HSE06 run on Chevrel-phase NpMo6Se8 [R-3] (remark: doubtful) finished: computed band gap = 0.21 eV
a learned potential, quasi-harmonic to first order, on a structure that the potential relaxed and DFT didn't run on Ir1 Rh4 Zr1 [P4/mmm] finished: thermal expansion along c at 300 K by a learned potential = 6.6 10⁻⁶/K
r2SCAN run on HfZrCSe [P63mc] finished: resistivity times mean free path along worst axis = 54.7 ×10⁻¹⁶ Ω m²
HSE06 with spin–orbit coupling run on Ca1 P1 Pt1 [Pmc2_1] finished: undoped conductivity over relaxation time (300 K) = 1.7 ×10¹⁸ per Ω m s, undoped conductivity over relaxation time (600 K) = 3.7 ×10¹⁸ per Ω m s, undoped conductivity over relaxation time (900 K) = 6.2 ×10¹⁸ per Ω m s
r2SCAN run on Co1 Ge1 Sn1 [Pmc2_1] finished: net moment = 0.00 μB per atom
LDA run on CaB2F8 [P-3m1] finished: hole mass (harmonic mean over directions) = 5.115 m_e
r2SCAN run on ordered MgTe0.2Se0.6S0.2 [P1] finished: shear modulus = 17 GPa, Young's modulus = 47 GPa
r2SCAN run on ordered ZnSnAs0.5P1.5 [C2] finished: isochoric specific heat at 298 K = 0.338 J/(g K)
r²SCAN+D3(BJ) run on ordered W0.75Mo0.25S2 [Pm], two-dimensional structure, 2-layer finished: computed smallest direct gap = 1.794 eV [experiment: W0.75Mo0.25S2 (alloy, P63/mmc): optical gap 1.9 eV (1 layer, reflectance contrast at room temperature)]
r2SCAN run on Al1 Bi1 O3 [Pnma] finished: field gradient Vzz (Bi) = -11.2 ×10²¹ V/m², field gradient's asymmetry (Bi) = 0.01, quadrupole coupling size (Bi) = 115 MHz, highest NQR line (Bi) = 19.1 MHz, field gradient Vzz (Al) = 0.073 ×10²¹ V/m², field gradient's asymmetry (Al) = 0.86
r2SCAN run on Ca5MnS6 [C2/m] finished: field gradient Vzz (Mn) = -0.34 ×10²¹ V/m², field gradient's asymmetry (Mn) = 0.28, quadrupole coupling size (Mn) = 2.70 MHz, highest NQR line (Mn) = 0.799 MHz
HSE06 with spin–orbit coupling run on Al0.875In0.125N/AlN heterojunction, (0001) orientation, at the in-plane lattice constant of Al0.875In0.125N (remark: this method failed a lab check: barrier for holes) finished: hole barrier from the first layer into the second = 0.071 eV